DFT results

Experimentally, LiNO3 (R-3c) has a formation enthalpy of -482.9 kJ/mol (298.15 K, National Bureau of Standards evaluation of thermochemical measurements). Calculations on rhombohedral lithium nitrate in No. 167 with HSE06+D3 yield a ΔH_f of -1.01 eV/atom.
With DFT (PBEsol), we obtain for CaMnCoGe2 in I-4m2 an electron-phonon resistivity at 300 K of 27.0 uOhm cm.